First-principles data

1. Al2(PO4)(OH)3 (space group C2/m): r²SCAN with spin–orbit coupling Eg (r2SCAN+SOC) 6.19 eV
2. Bi3AsS6 (space group Cmc21): r²SCAN+rVV10 ΔHf -0.29 eV/atom
3. Cs2NaYAt6 (space group Fm-3m): r²SCAN+rVV10 ΔHf -1.43 eV/atom
4. TaAgZn2 (space group P4/mmm): r²SCAN plasma frequency ωp 5.46 eV, square root of the mean-square Fermi velocity 7.32 ×10⁵ m/s, electrical resistivity times electron MFP 12.9 ×10⁻¹⁶ Ω m², smallest principal plasma frequency 4.25 eV, maximum plasma frequency 5.97 eV, ρλ product along the best axis 10.8 ×10⁻¹⁶ Ω m²
5. La3Au2Sn2 (space group C2/m): r²SCAN ε″ (interband, 3 eV) 11, ε″ (interband, 5 eV) 9.1
6. TaOI2 (space group C2/m): HSE06 calculated 1L band gap 1.83 eV
7. Mn2CoSn (space group F-43m), +1.2% uniaxial strain along [111]: r²SCAN net magnetization 2.25 Bohr magnetons per atom [measured: unstrained Mn2CoSn (F-43m): saturation moment per atom 0.745 μB (polycrystal, 5 K, SQUID)]
8. BaLa2O4 (space group Fd-3m): r²SCAN number of 2p electrons per oxygen atom in filled states 4.9, occupied O 2p band center relative to the valence band maximum -0.95 eV
9. ZrSiS(001)/SrCeN2(10-14) interface: r²SCAN+rVV10 (remark: this method failed a lab check: work of separation) work of separation (WoS) 0.92 J m⁻²
10. Cs2LaBiS4 (space group P2/m): r²SCAN+rVV10 a-axis hole mass mh,a 0.35 mₑ, mh* (⊥ ab plane) 1.8 mₑ, b-axis hole mass mh,b 2.2 mₑ
11. La4CuAl (space group P4/mmm): BEEF-vdW (remark: doubtful) density of states within about 0.2 eV of the Fermi energy 1.405 states/eV per atom
12. BaAuO2 (space group C2/m): r²SCAN phonon free energy at 50 K 44 meV atom⁻¹, phonon free energy at 100 K 39 meV atom⁻¹, phonon free energy at 200 K 21 meV atom⁻¹, phonon free energy at 298 K -7 meV atom⁻¹, phonon free energy at 600 K -133 meV atom⁻¹, phonon free energy at 1000 K -358 meV atom⁻¹